monoclinic trilead bis(orthophosphate) (C2/c) | r2SCAN | theoretical density: 7.26 g/cc | formation energy ΔE_cp relative to the most competing phases: -13 meV/atom | cohesive energy: 4.98 eV atom⁻¹; vs measured: density 7.38 g/cm³ (low-temperature monoclinic, single crystal, directly measured density)
vanadium antimonate (C2/c) | r²SCAN+rVV10 | atomic volume: 12.8 Å³/atom
CdHgSSe (P3m1) | PET-OMAD-S (machine-learned potential) | polycrystalline shear modulus in the Voigt-Reuss-Hill approximation: 14.00 GPa | modulus of elasticity (Hill average): 38.63 GPa | elastic modulus C11: 73.27 GPa | elastic modulus C12: 47.50 GPa | elastic modulus C13: 38.60 GPa | elastic modulus C33: 85.28 GPa
LaDyAl2O6 (R32) | SevenNet-0 (machine-learned potential) | lowest Γ-point phonon frequency excluding acoustic modes (imaginary reported as negative): -95.76 cm^-1
Al1 N2 Sc1 (R3m) | PBE (remark: doubtful) | CBM effective mass: 1.84 m0
Ca1 Ge1 Mn3 O8 (Cm) | r2SCAN | magnetization M: 0.08 μ_B/atom
LaCoAlCmO6 (R3) | r2SCAN (remark: the magnetic order is undecided) | largest local moment: 6.45 μ_B | μ_0M: 0.76 T | energy gain of the FM state over the most stable alternative spin configuration: 0.0 meV per magnetic atom
C1 Mo1 W1 (R3m) | r2SCAN | intrinsic resistivity at 300 K: 13.5 micro-ohm cm
LaMoSbO6 (P-421m) | r2SCAN | atomic volume: 15.8 Å³/atom
orthorhombic NiGe (Pnma), (100) surface, 10.8 Å film | PET-OMat-S (machine-learned potential) | surface formation energy: 1.63 J m⁻²
As2 Mn6 Rb5 Sb4 (I4/mmm) | PBE | magnetization M: 0.00 μ_B/atom
rocksalt potassium bromide (Fm-3m), at 3 gigapascals | PBE | calculated band gap: 4.74 eV; vs measured: KBr (Fm-3m) at ambient pressure: band gap 7.4 eV
C2 Mo1 Nb1 (Pmm2), (001) biaxial strain, ε = +1% | CHGNet 0.3.0 (machine-learned potential) | strain energy E_s: 2.586 meV/atom | mean in-plane stress (negative in compression): 3.526 GPa
Br1 Eu1 Gd2 O4 (P4/mmm) | PBE | theoretical density: 6.91 g/cc | formation energy ΔE_cp relative to the most competing phases: 99 meV/atom | cohesive energy: 5.88 eV atom⁻¹
Al2 Cu1 (Immm) | r2SCAN | atomic volume: 14.2 Å³/atom; vs measured: Al2 Cu1 (I4/mcm): volume 14.96 Å³/atom (diffraction)
Mo2N (R-3m) | MACE-MPA-0 (machine-learned potential) | heat of formation: -0.22 eV atom⁻¹; vs measured: Mo2N (phase not stated): formation enthalpy -19.5 kcal/mol, or -0.2819 eV/atom (298 K)